Task: estimate the r2SCAN+rVV10 result for PdTe4 (palladium telluride) (#53).
Answer: elastic constant (C55) 35.2 GPa and elastic constant (C66) 8.7 GPa

Q: What does DFT-r2SCAN give for CuFeNi4 intermetallic (#47) (remark: doubtful: it includes the strain energy of another functional's geometry)?
A: The energy of formation is 0.00 eV per atom.

Q: What does HSE06 with spin–orbit coupling give for holes in the valence band of Sn5TeSe4 (#12)?
A: The highest power factor over relaxation time (with a coefficient of at least 100 microvolt per K, 300 K) is 9.5 ×10¹⁰ W/(m K² s), the highest power factor over relaxation time (with a coefficient of at least 100 microvolt per K, 600 K) is 29 ×10¹⁰ W/(m K² s) and the highest power factor over relaxation time (with a coefficient of at least 100 microvolt per K, 900 K) is 95 ×10¹⁰ W/(m K² s).

Task: estimate the DFT-r2SCAN result for Am6HfO12 (americium hafnium oxide) (#148).
Answer: energy of formation -3.33 eV per atom

Q: What does DFT-r2SCAN give for MgAg4Zn4 intermetallic (#139)?
A: The root mean square Fermi speed is 1.33 ×10⁶ m/s, the coupling weighted logarithmic mean phonon energy is 10 meV, the coupling weighted root mean square phonon energy is 14 meV, the lambda times mean square phonon energy is 70 meV², the phonon energy below which half of lambda lies is 11 meV and the highest phonon energy is 33 meV.

Q: What does CHGNet 0.3.0 (machine-learned potential) give for Ba3Fe2O5 (barium iron oxide) (#71)?
A: The volume is 17.6 Å³ per atom.

Q: What does DFT-r2SCAN give for LiTl intermetallic (#63) (non-spin-polarized)?
A: The energy of formation is -0.19 eV per atom.
In the lab, LiTl (Pm-3m) shows a formation enthalpy of -53.55 kJ/mol (293 K, quoted from Kubaschewski).

Q: What does DFT-r2SCAN give for BaPd2Si (Pnma)?
A: The resistivity times mean free path along worst axis is 86.2 ×10⁻¹⁶ Ω m².

Task: estimate the r2SCAN+rVV10 result for CrI3(0001) with an Al(100) overlayer.
Answer: shortest distance across 3.49 Å and interface dipole -0.516 eV

Task: estimate the DFT-r2SCAN result for LaAlWO6 (P312).
Answer: mean electron mass 1.27 electron masses

Q: What does DFT-r2SCAN give for Mn3PdP2 (manganese palladium phosphide) (#26)?
A: The magnetisation is 0.69 T and the spin polarisation at Fermi level is 64 %.

Q: What does r2SCAN+rVV10 give for AgBi2SbTe4 (#10)?
A: The mean Bader charge (Ag) is 0.20 e, the mean Bader charge (Bi) is 0.57 e, the mean Bader charge (Sb) is 0.35 e and the mean Bader charge (Te) is -0.42 e.

Task: estimate the r2SCAN+rVV10 result for C11H11BrO2S (Cc).
Answer: distance to the next valence band 0.00 eV

Task: estimate the r2SCAN+rVV10 result for In2Ge2Te5 (#1).
Answer: density 5.87 g/cm³, energy above competing phases 39 meV/atom and cohesive energy 3.12 eV/atom

Task: estimate the DFT-HSE06 result for PtAuSn4 intermetallic (#123).
Answer: volume 23.9 Å³ per atom

Task: estimate the DFT-r2SCAN result for NaYW2O8 (I-4).
Answer: electron density of states mass 4.0 m_e, effective density of conduction states at 300 K 2e+20 per cm³, distance to the next conduction band 0.42 eV, hole mass 3.5 m_e, hole density of states mass 7.4 m_e and effective density of valence states at 300 K 5.1e+20 per cm³

Task: estimate the DFT-r2SCAN result for Cd2Zn2SSe3 (#160).
Answer: volume 24.9 Å³ per atom

Q: What does r2SCAN+rVV10 give for MgMnTe2 (magnesium manganese telluride) (#164)?
A: The shear modulus is 25 GPa and the Young's modulus is 65 GPa.

Task: estimate the DFT-r2SCAN result for the (110) surface of A15 tungsten (W termination above W).
Answer: work function 4.67 eV
Experimentally, W (Im-3m) has a work function of 5.27 eV ((110) face).

Q: What does DFT-HSE06 give for Nb3Ru4Cu intermetallic (#139)?
A: The density of states within about 0.2 eV of the Fermi level is 0.183 states/eV per atom.

Task: estimate the DFT-r2SCAN result for SrPbGeO5 (#15).
Answer: volume 14.4 Å³ per atom

Q: What does DFT-PBEsol give for Pb4CdTe5 (lead cadmium telluride) (#166)?
A: The elastic constant C13 is 37.29 GPa, the elastic constant C33 is 64.82 GPa, the elastic constant C44 is 25.89 GPa, the Poisson's ratio (Hill average) is 0.316, the longitudinal speed of sound in a polycrystal is 2.991 km/s and the transverse speed of sound in a polycrystal is 1.553 km/s.

Task: estimate the DFT-r2SCAN result for BaLa2WO7 (barium lanthanum tungsten oxide) (#14).
Answer: volume 14.7 Å³ per atom

Task: estimate the DFT-PBEsol result for Cu4NiSi2S7 (#5) (at a pressure of 1.5 GPa).
Answer: net moment 0.09 μB per atom

Task: estimate the DFT-r2SCAN result for the (110) surface of OsBeGe (osmium beryllium germanide) (#107).
Answer: work function 4.55 eV

Task: estimate the DFT-r2SCAN result for CaB9N (#166).
Answer: theoretical least direct gap 0.92 eV

Task: estimate the Boltzmann equation in the hybrid HSE06 result for CuSc5Se4 (copper scandium selenide) (#87) (remark: without scattering by electrons; metallic, and in good metals electrons carry most of the heat; the lattice part leaves out scattering by electrons, so may be too high).
Answer: ratio of the best direction's lattice thermal conductivity to the worst's at 300 K by the Boltzmann equation in HSE06 1.33, lattice thermal conductivity in its worst direction at 300 K by the Boltzmann equation in HSE06 13.29 W/(m K), mean lattice thermal conductivity at 300 K by the Boltzmann equation in HSE06 14.76 W/(m K) and mean lattice thermal conductivity in HSE06 at 300 K in grains of 20 nm 6.55 W/(m K)

Q: What does r2SCAN+U give for CaLaMnCrO6 (Pc)?
A: The electrons per atom (filled shells, La 5d) is 1.2, the band centre from the valence band top (filled shells, La 5d) is -3.65 eV, the electrons per atom (filled shells, La 4f) is 0.2, the band centre from the valence band top (filled shells, La 4f) is -2.57 eV, the electrons per atom (filled shells, Mn 3d) is 4.8 and the band centre from the valence band top (filled shells, Mn 3d) is -4.72 eV.

Q: What does PET-MAD-S 1.6 (machine-learned potential) give for Ca2RuIrGaSi (#25) (shear strain of +6.75% between the [010] and [100] directions) (remark: without LO-TO splitting)?
A: The top optical phonon is 364 cm⁻¹.

Q: What does DFT-r2SCAN give for Cs2Cu3IrF12 (cesium copper iridium fluoride) (#166) (remark: has imaginary modes)?
A: The most imaginary phonon frequency is -26 cm-1, the highest phonon frequency is 607 cm-1 and the highest longitudinal phonon frequency at gamma is 603 cm-1.

Q: What does DFT-HSE06 give for Mg14ZnFeO16 (magnesium zinc iron oxide) (#47)?
A: The sizes of the largest moments within atomic spheres (Fe) is 3.44 μB.

Q: What does DFT-r2SCAN give for CdZn2S3 (cadmium zinc sulfide) (#119) (ε_biax = +3% in the (001) plane)?
A: The energy relative to the unstrained cell is 8.184 meV/atom and the mean in-plane stress, positive in tension is 2.057 GPa.